{"compound": "CaN₆", "space_group": "Fddd", "method": "r²SCAN", "isochoric heat capacity (50 K) [J/(mol K)]": 21.0, "isochoric heat capacity (100 K) [J/(mol K)]": 60.9, "isochoric heat capacity (200 K) [J/(mol K)]": 98.7, "isochoric heat capacity (298 K) [J/(mol K)]": 116.2, "isochoric heat capacity (600 K) [J/(mol K)]": 142.8, "isochoric heat capacity (1000 K) [J/(mol K)]": 158.2}
{"compound": "AlIr₃Y₂", "space_group": "R-3m", "method": "r²SCAN", "energy above hull [meV/atom]": 0.0, "cohesive energy [eV/atom]": 6.52, "states at Fermi level [per eV per atom]": 0.47, "unenhanced Sommerfeld coefficient [mJ/(mol K²)]": 6.66, "density [g/cm³]": 12.14, "formation energy with spin-orbit coupling [eV/atom]": -0.974}
{"compound": "Au₄Sc", "space_group": "I4/m", "method": "r²SCAN", "energy above hull [meV/atom]": 0.0, "cohesive energy [eV/atom]": 4.13, "states at Fermi level [per eV per atom]": 0.29, "unenhanced Sommerfeld coefficient [mJ/(mol K²)]": 3.40, "density [g/cm³]": 15.62, "formation energy with spin-orbit coupling [eV/atom]": -0.597, "measured": "formation enthalpy -286.5 kJ/mol (high-temperature direct synthesis calorimetry)"}
{"compound": "Bi₂NbPd₉", "space_group": "P4/mmm", "method": "r²SCAN", "energy above hull [meV/atom]": 35, "cohesive energy [eV/atom]": 4.27, "states at Fermi level [per eV per atom]": 0.56, "unenhanced Sommerfeld coefficient [mJ/(mol K²)]": 15.8, "density [g/cm³]": 12.14, "formation energy with spin-orbit coupling [eV/atom]": -0.248}
{"compound": "ClNd₃O₈Si₂", "space_group": "C2/c", "method": "r²SCAN", "vibrational entropy (50 K) [J/(mol K)]": 24, "vibrational entropy (100 K) [J/(mol K)]": 81, "vibrational entropy (200 K) [J/(mol K)]": 193, "vibrational entropy (298 K) [J/(mol K)]": 286, "vibrational entropy (600 K) [J/(mol K)]": 487, "vibrational entropy (1000 K) [J/(mol K)]": 654}
{"compound": "Al₃N₄Y", "space_group": "Cm", "method": "r²SCAN", "vibrational entropy (50 K) [J/(mol K)]": 4.0, "vibrational entropy (100 K) [J/(mol K)]": 19.2, "vibrational entropy (200 K) [J/(mol K)]": 63.2, "vibrational entropy (298 K) [J/(mol K)]": 109.6, "vibrational entropy (600 K) [J/(mol K)]": 220.8, "vibrational entropy (1000 K) [J/(mol K)]": 316.0}
{"compound": "CoGa₅Lu", "space_group": "P4/mmm", "method": "r²SCAN", "isochoric heat capacity (50 K) [J/(mol K)]": 54.6, "isochoric heat capacity (100 K) [J/(mol K)]": 116.9, "isochoric heat capacity (200 K) [J/(mol K)]": 156.1, "isochoric heat capacity (298 K) [J/(mol K)]": 165.9, "isochoric heat capacity (600 K) [J/(mol K)]": 172.2, "isochoric heat capacity (1000 K) [J/(mol K)]": 173.6}
{"compound": "RuIrCo", "space_group": "P3m1", "system": "at 12 GPa", "method": "PBEsol+DMFT", "electronic heat capacity coefficient γ [mJ/(mol K²)]": 17.193}
{"compound": "Cr₄VW₃", "space_group": "P4/mmm", "method": "r²SCAN", "energy above hull [meV/atom]": 143, "cohesive energy [eV/atom]": 5.22, "states at Fermi level [per eV per atom]": 0.33, "unenhanced Sommerfeld coefficient [mJ/(mol K²)]": 6.16, "density [g/cm³]": 12.52, "formation energy with spin-orbit coupling [eV/atom]": 0.104}
{"compound": "Cu2AuGa", "space_group": "P4/mmm", "method": "r²SCAN", "energy above hull [meV/atom]": 31, "cohesive energy [eV/atom]": 3.60, "states at Fermi level [per eV per atom]": 0.28, "unenhanced Sommerfeld coefficient [mJ/(mol K²)]": 2.68, "density [g/cm³]": 11.82, "formation energy with spin-orbit coupling [eV/atom]": -0.102}
{"compound": "AgP₂S₆Y", "space_group": "P-31c", "method": "r2SCAN+rVV10", "isochoric heat capacity (50 K) [J/(mol K)]": 66, "isochoric heat capacity (100 K) [J/(mol K)]": 125, "isochoric heat capacity (200 K) [J/(mol K)]": 188, "isochoric heat capacity (298 K) [J/(mol K)]": 215, "isochoric heat capacity (600 K) [J/(mol K)]": 239, "isochoric heat capacity (1000 K) [J/(mol K)]": 246}
{"compound": "AlCoPt", "space_group": "P6₃/mmc", "method": "PBEsol+DMFT", "electronic heat capacity coefficient γ [mJ/(mol K²)]": 11.130}